Computed values

- Pt₁₀NiPd [Cm, #8]: DFT-HSE06 calculated band gap 0.00 eV
- C₈H₁₈N₂S₄ [C2/m, #12]: HSE06+D3(BJ) calculated band gap 2.80 eV
- CaZn2Sb2 [P-3m1]: HSEsol calculated band gap 0.44 eV [experiment: band gap 0.26 eV (polycrystal, thermal gap from the Seebeck maximum)]
- Ba2SrWO6 [Fm-3m]: DFT-HSE06 calculated band gap 4.24 eV
- Y₈Rh₃Pt₂ [Cmmm, #65]: DFT-r2SCAN calculated band gap 0.00 eV
- FrBa₂F₅ [I4/mmm, #139]: DFT-PBEsol calculated band gap 5.59 eV
- Mg4Sn3 [Immm], at 2 GPa: DFT-HSE06 calculated band gap 0.00 eV
- zinc silicon nitride [P6̄m2, #187]: DFT (LDA) calculated band gap 0.00 eV
- MnP-type nickel monosilicide: DFT-PBEsol calculated band gap 0.00 eV [experiment: band gap 0 eV (a metal, no gap)]
- Ba₂SrGe₂ [P4/mbm, #127]: DFT-r2SCAN calculated band gap 0.00 eV
- GdInSe₂ [R3̄m, #166]: DFT-HSE06 calculated band gap 1.07 eV
- CaSr₃Pd [I4mm, #107], on the lattice of BaSr3Pd: DFT-r2SCAN calculated band gap 0.00 eV
- GaAsSiTe [P3m1], on the lattice of GaAsSiSe: HSE06+D3(BJ) calculated band gap 0.00 eV
- Li₄UO₃NF [Cm, #8]: DFT-r2SCAN calculated band gap 1.59 eV
- Sc3AlO6 [R-3]: DFT-HSE06 calculated band gap 6.29 eV
- BiFe(SeO₃)₃ [P2₁2₁2₁, #19]: DFT-HSE06 calculated band gap 3.58 eV
- tin(II) sulfide [Pnma, #62]: DD-r²SCANH with spin-orbit coupling calculated band gap 0.96 eV [experiment: band gap 1.1 eV (herzenbergite, indirect)]
- CaAg₂AlSe₄ [I222, #23], on the lattice of BaAg2AlSe4: DFT (LDA) calculated band gap 0.00 eV
- Hf7Te [Fm-3m]: DFT-r2SCAN calculated band gap 0.00 eV
- CuAsSe₂ [Pnma, #62]: DFT-HSE06 calculated band gap 0.93 eV
- C10H16ClN3O3 [P-1]: DFT-HSE06 calculated band gap 2.61 eV
- C₂₆H₂₆Cu₂N₈O₈ [P1̄, #2]: r²SCAN+rVV10 calculated band gap 1.74 eV
- Rb₂Ti(PO₄)₂ [P3̄, #147]: DFT-HSE06 calculated band gap 4.54 eV
- BaAg₂RhCl₈ [P1̄, #2]: r²SCAN+rVV10 calculated band gap 0.00 eV